Simulation summary

According to r2SCAN+rVV10 shifted to the HSE06 gap, RbMgAsI$_6$ (space group P312) has a static index of refraction (electronic only) of 2.25, a clamped-ion dielectric permittivity ε(∞) of 5.08, a n at 589 nm of 2.46, a double refraction at long wavelengths of 0.073, an optical birefringence at 589 nm of 0.120 and an Abbe number (ν$_d$) of 6.9.
At the r2SCAN+U+rVV10 level, MoF3 (space group R-3c) shows a bulk modulus of 37 GPa.
At the r2SCAN with HSE06 band edges level, a N antisite on the W site in ScWN$_3$ (space group R3c) shows a trap level E$_t$ − E$_v$ (+3/-1) of 1.49 eV and a trap depth E$_c$ − E$_t$ (+3/-1) of 0.95 eV.
According to r2SCAN shifted to the HSE06 gap, GdYO$_3$ (space group Pnma) has an E$_{onset}$ (direct absorption, α = 1/μm) of 5.96 eV, a calculated blueshift of the absorption onset from the bandgap of 0.25 eV, an E$_{onset}$ (direct absorption, α = 10/μm) of 6.28 eV, a direct contribution to the absorption coefficient at 589 nm of 0.00 per μm and an ideal solar cell efficiency for a 0.5 μm thick absorber with direct absorption only of 0.0 %.
At the r2SCAN with HSE06 band edges level, a Dy dopant on a Ba site in BaMg$_3$TiN$_4$ (space group Cm) (at the chemical potential limit most favorable to the defect) (remark: further charges may be stable) shows a defect formation energy with E$_F$ halfway between the VBM and CBM of 1.25 eV.
At the r²SCAN level, ZnTaNbO$_6$ (space group P2$_1$2$_1$2) shows a mean phonon frequency ⟨ω⟩ for Zn atoms of 165 cm⁻¹, a mean phonon frequency ⟨ω⟩ for Ta atoms of 178 cm⁻¹, a mean phonon frequency ⟨ω⟩ for Nb atoms of 256 cm⁻¹ and a mean phonon frequency ⟨ω⟩ for O atoms of 455 cm⁻¹.
At the r2SCAN+D4 level, Si4Se7S (space group P3m1) shows a volume per atom of 21.3 Å³/atom.
Experimentally, CuN3 (I41/a) has a formation enthalpy of 0.729 eV/atom. According to HSE06+D3, α-copper(I) azide has a formation enthalpy of 0.66 eV/atom.
According to r2SCAN+rVV10, Sr$_2$AuSb (space group Fm$\bar{3}$m) has an average on-site IFC (Sr) of 57 N/m, an average on-site IFC (Au) of 16 N/m and an average on-site IFC (Sb) of 71 N/m.
According to r2SCAN with HSE06 band edges, Si(111) contacted by Gd$_5$Si$_3$ (remark: 4f levels left out) has an n-type Schottky barrier of 0.27 eV and a p-type Schottky barrier of 0.85 eV.
According to r2SCAN with HSE06 band edges, Zn on BP(110) (remark: this method failed a lab check: a barrier's change between two contacts on one III–V crystal; this method failed a lab check: a barrier's change between two nitrides or other such compounds on Si or Ge) has an n-type Schottky barrier of 1.47 eV and a p-type Schottky barrier of 0.48 eV.
At the r2SCAN+rVV10 level, a film of L21 Co$_2$FeAl(100) on orthorhombic InGaN$_2$(100) [wurtzite (11-20)] (remark: this method failed a lab check: work of separation) shows an interfacial work of separation of 2.49 J m-2.
According to r2SCAN+rVV10, a-Zn$_{0.46}$In$_{0.35}$Sn$_{0.19}$O$_{1.365}$ (remark: a learned potential made the glass) has a phonon heat capacity C$_v$(500 K) in the harmonic approximation of 0.469 J/g·K and a phonon heat capacity C$_v$(600 K) in the harmonic approximation of 0.482 J/g·K.
According to r2SCAN+rVV10, a film of orthorhombic Sr$_2$In$_2$O$_5$(100) on monoclinic Al$_2$O$_3$(100) has a closest atomic contact across the interface of 1.81 angstrom and an interface dipole potential of -0.510 eV.
According to r2SCAN+rVV10, C8H7O2RbTe (space group P21/c) has a mean Rb Bader volume of 27.8 Å^3, a mean H Bader volume of 6.6 Å^3, a mean C Bader volume of 10.3 Å^3, a mean O Bader volume of 14.8 Å^3 and a mean Te Bader volume of 52.3 Å^3.
At the r²SCAN level, calcium fluorovanadate (Ca$_5$V$_3$O$_{12}$F) (space group P$\bar{1}$) shows a hole effective mass m$_h$* at 18° from [100] of 9.4 m_e, an effective hole mass 23° away from the [011] direction of 11 m_e and an effective hole mass along a direction tilted 15° from the c axis of 18 m_e.
At the HSEsol level, a sheet of MgCd$_2$Cl$_6$ shows an IP of 8.90 eV.
At the r²SCAN level, the (110) surface of MgZn3F8 (space group Cm) (ending in F over F and Zn, from the bulk band edges) shows a conduction band minimum below the vacuum level of 3.60 eV.
Experiment gives CeO2 (Fm-3m) a smallest direct gap of 3.37 eV (fluorite, powder, diffuse reflectance) and a band gap of 3.23 eV (fluorite, diffuse reflectance). According to HSE06, ceria (CeO$_2$) (space group Fm$\bar{3}$m) has a calculated direct band gap of 3.67 eV and a calculated band gap with SOC of 3.46 eV.
At the r²SCAN level, BiAlTeO$_6$ (space group P$\bar{3}$1c) (temp. 600 K) shows an intragranular κ$_{lat}$ along the a axis (grain size 100 nm) of 3.1 W/(m·K), a lattice thermal conductivity along the b axis within a single 100 nm grain of 3.1 W/(m·K) and a grain-interior phonon thermal conductivity parallel to c at 100 nm grain size of 2.2 W/(m·K).
According to r²SCAN, Rb3YNb2O8 (space group P-3m1) has a m$_h$* (ab plane) of 4.2 m_e and a c-axis hole effective mass of 3.9 m_e.
According to LDA, ordered Ga$_{1.75}$Al$_{0.25}$NP (space group P3m1) (remark: doubtful: it includes the strain energy of another functional's geometry) has a formation enthalpy of -0.44 eV/atom.
At the PBEsol+D3(BJ) level, a neutral He interstitial defect in ordered CdS$_{0.5}$Se$_{0.5}$ (space group I$\bar{4}$2d) (supercell size: 40 atoms, reference: pure elements) (remark: doubtful: it includes the strain energy of another functional's geometry) shows a defect formation enthalpy ΔH$_f$ of 0.40 eV.
According to r2SCAN+rVV10, amorphous Ta55Al25La13Si7 oxide (remark: a learned potential made the glass; this method failed its lab check; its conductivities tend to be low) has a thermal conductivity (Allen-Feldman, 100 K) of 0.357 W/(m·K), a thermal conductivity (Allen-Feldman, 150 K) of 0.486 W/(m·K), a thermal conductivity (Allen-Feldman, 200 K) of 0.579 W/(m·K), a thermal conductivity (Allen-Feldman, 250 K) of 0.649 W/(m·K), a thermal conductivity (Allen-Feldman, 400 K) of 0.769 W/(m·K) and a thermal conductivity (Allen-Feldman, 500 K) of 0.809 W/(m·K).